Simulation summary

Experimentally, MgTiO3 (R-3) has a density of 3.89 g/cm³ and a bulk modulus of 161 GPa (single crystal, high-pressure single-crystal X-ray diffraction). With r2SCAN meta-GGA, we obtain for LiNbO3-type magnesium titanate [R3c, No. 161] a shear modulus G of 89.7 GPa, a Young modulus of 230 GPa, a Poisson's ratio of 0.28, a ρ of 3.92 g/cm³, a bulk modulus of 174 GPa and a universal anisotropy index (5G_V/GR + KV/KR − 6) of 0.39.
Calculations on trigonal barium tetragermanate [P321, No. 150] (300 K) with r2SCAN meta-GGA yield a median heat-carrier speed in the most thermally conductive direction of 1.8 km/s and a median phonon lifetime (heat-carrying modes, κ_max direction) of 7.4 ps.